{"compound": "AlIn₅PSb₅", "space_group": "P1", "method": "r2SCAN", "lattice parameter along the a axis [Å]": 4.510, "unit cell dimension b [Å]": 9.018, "unit-cell parameter c [Å]": 10.09}
{"compound": "rock salt LiF", "method": "r²SCAN+D4", "lattice parameter along the a axis [Å]": 3.981, "experiment": "a = 3.99 Å (fcc, 0 K, extrapolated from room temperature to static limit, zero-point motion removed)"}
{"compound": "wurtzite-stannite CdCu₂SiS₄", "method": "r²SCAN-L", "lattice parameter along the a axis [Å]": 7.641, "unit cell dimension b [Å]": 6.449, "unit-cell parameter c [Å]": 6.251, "experiment": "a = 7.609, b = 6.481, c = 6.249 Å (single crystal, 296 K, single-crystal XRD, on the paper's own axes)"}
{"compound": "ZnHg₃Cd₂Te₆", "space_group": "Cm", "system": "at 4 GPa", "method": "HSE06", "lattice parameter along the a axis [Å]": 16.58, "unit cell dimension b [Å]": 4.457, "unit-cell parameter c [Å]": 10.66, "theoretical density [g/cm³]": 7.258, "mean distance to the closest neighbouring atom [Å]": 2.710, "Te-site bond length averaged over the 4 nearest neighbours [Å]": 2.740}
{"compound": "Rh2ZnIn", "space_group": "P4/mmm", "system": "-1% biaxial strain in the (110) plane", "method": "r2SCAN", "lattice parameter along the a axis [Å]": 3.102, "unit-cell parameter c [Å]": 6.094, "theoretical density [g/cm³]": 10.93, "mean distance to the closest neighbouring atom [Å]": 2.628, "distance from indium to the closest atom in its first coordination shell [Å]": 2.711, "maximum first-shell In–neighbour separation r_max [Å]": 3.102}
{"compound": "NbHfS₂Te₂", "space_group": "Cm", "method": "r²SCAN+D3(BJ)", "lattice parameter along the a axis [Å]": 14.00, "unit cell dimension b [Å]": 3.639, "unit-cell parameter c [Å]": 6.319, "theoretical density [g/cm³]": 6.580, "mean distance to the closest neighbouring atom [Å]": 2.596, "mean interatomic distance between sulfur and its 3 nearest neighbouring atoms [Å]": 2.488}
{"compound": "GaW₂C", "space_group": "Cm", "method": "r2SCAN", "remark": "doubtful: the k-mesh, or the interpolation on it, may be too coarse", "lattice parameter along the a axis [Å]": 5.219, "unit cell dimension b [Å]": 3.012, "unit-cell parameter c [Å]": 6.900}
{"compound": "AlGaInAs₃", "space_group": "C2", "method": "r2SCAN", "lattice parameter along the a axis [Å]": 5.805, "unit cell dimension b [Å]": 17.43, "unit-cell parameter c [Å]": 5.829}
{"compound": "Rh₂TiGe₂", "space_group": "I4/mmm", "system": "+2% biaxial strain in the (001) plane", "method": "r2SCAN", "lattice parameter along the a axis [Å]": 4.025, "unit-cell parameter c [Å]": 10.02, "theoretical density [g/cm³]": 8.157, "mean distance to the closest neighbouring atom [Å]": 2.523, "distance from titanium to the closest atom in its first coordination shell [Å]": 3.081, "maximum first-shell Ti–neighbour separation r_max [Å]": 3.214}
{"compound": "cubic La₂O₃", "space_group": "Ia-3", "method": "HSE06+D3", "lattice parameter along the a axis [Å]": 11.249, "experiment": "a = 11.4 Å (Mn2O3 type, low-temperature form)"}
{"compound": "AlLiSi₂O₆", "space_group": "C2/c", "method": "optB88-vdW", "lattice parameter along the a axis [Å]": 9.566, "unit cell dimension b [Å]": 8.422, "unit-cell parameter c [Å]": 5.255, "angle β between lattice vectors a and c [degrees]": 110.47, "experiment": "a = 9.474, b = 8.39, c = 5.219 Å (powder, 295 K, X-ray diffraction, on the paper's own axes)"}
{"compound": "InPt₄Eu", "space_group": "F-43m", "system": "K incorporated on the Eu sublattice, 1 in 4", "method": "PBEsol", "lattice parameter along the a axis [Å]": 7.584, "average distance from the dopant site to its 16 nearest neighbors [Å]": 3.179, "relative variation of the volume per atom [%]": 0.186}
{"compound": "InRu₂Ta", "space_group": "P4/mmm", "system": "Zn incorporated on the In sublattice, 1 in 8", "method": "r2SCAN", "lattice parameter along the a axis [Å]": 3.172, "unit-cell parameter c [Å]": 6.325, "average distance from the dopant site to its 14 nearest neighbors [Å]": 2.933, "relative variation of the volume per atom [%]": -1.116}
{"compound": "Co₃Mn₈Nb", "space_group": "P3m1", "method": "PBEsol", "lattice parameter along the a axis [Å]": 4.558, "unit-cell parameter c [Å]": 7.433, "theoretical density [g/cm³]": 8.807, "mean distance to the closest neighbouring atom [Å]": 2.333}
{"compound": "ZrGeO₄", "space_group": "Cmmm", "system": "at 4 GPa", "method": "HSE06", "lattice parameter along the a axis [Å]": 6.466, "unit cell dimension b [Å]": 6.620, "unit-cell parameter c [Å]": 3.047, "theoretical density [g/cm³]": 5.802, "mean distance to the closest neighbouring atom [Å]": 1.921, "distance from germanium to the closest atom in its first coordination shell [Å]": 1.862}
{"compound": "Ti2VIr", "space_group": "Fm-3m", "method": "PBEsol", "lattice parameter along the a axis [Å]": 6.133, "theoretical density [g/cm³]": 9.756, "mean distance to the closest neighbouring atom [Å]": 2.656, "mean interatomic distance between vanadium and its 8 nearest neighbouring atoms [Å]": 2.656}
{"compound": "phenacite-type Ge₃N₄", "method": "HSEsol", "lattice parameter along the a axis [Å]": 7.989, "unit-cell parameter c [Å]": 3.060, "experiment": "a = 8.038, c = 3.074 Å (powder)"}
{"compound": "MnZnY₂O₆", "space_group": "C2/m", "method": "r2SCAN", "lattice parameter along the a axis [Å]": 9.320, "unit cell dimension b [Å]": 5.311, "unit-cell parameter c [Å]": 5.371}
{"compound": "NbCrO₃", "space_group": "R-3c", "method": "r2SCAN", "lattice parameter along the a axis [Å]": 5.326, "unit-cell parameter c [Å]": 14.18, "theoretical density [g/cm³]": 5.515, "mean distance to the closest neighbouring atom [Å]": 2.037}
{"compound": "Ti₂AgLi₃Cs₄Te₈", "space_group": "C2", "method": "r2SCAN", "lattice parameter along the a axis [Å]": 13.24, "unit cell dimension b [Å]": 13.40, "unit-cell parameter c [Å]": 8.234, "theoretical density [g/cm³]": 4.415, "mean distance to the closest neighbouring atom [Å]": 2.942, "angle β between the conventional lattice vectors a and c [degrees]": 113.8}
{"compound": "Mo₃Se₄Te₂", "space_group": "P3m1", "system": "at 1 GPa", "method": "HSE06+D3", "lattice parameter along the a axis [Å]": 3.322, "unit-cell parameter c [Å]": 20.40, "theoretical density [g/cm³]": 7.316, "mean distance to the closest neighbouring atom [Å]": 2.567, "distance from tellurium to the closest atom in its first coordination shell [Å]": 2.668, "maximum first-shell Te–neighbour separation r_max [Å]": 2.668}
{"compound": "Cr₂LaSi₂C", "space_group": "P4/mmm", "method": "r2SCAN", "lattice parameter along the a axis [Å]": 4.001, "unit-cell parameter c [Å]": 5.435, "theoretical density [g/cm³]": 5.938, "mean distance to the closest neighbouring atom [Å]": 2.269, "mean interatomic distance between silicon and its 14 nearest neighbouring atoms [Å]": 2.881, "experiment": "a = 4.063, c = 5.43 Å (polycrystal, powder XRD)"}
{"compound": "Hg4CdSe2Te3", "space_group": "Imm2", "system": "+1% biaxial strain in the (010) plane", "method": "r2SCAN", "lattice parameter along the a axis [Å]": 4.599, "unit cell dimension b [Å]": 4.512, "unit-cell parameter c [Å]": 32.06, "theoretical density [g/cm³]": 7.264, "mean distance to the closest neighbouring atom [Å]": 2.773, "distance from mercury to the closest atom in its first coordination shell [Å]": 2.710}
{"compound": "tetragonal ADA (NH₆AsO₄)", "method": "revPBE", "lattice parameter along the a axis [Å]": 7.556, "unit-cell parameter c [Å]": 8.918, "experiment": "a = 7.699, c = 7.729 Å (tetragonal KDP type, 298 K)"}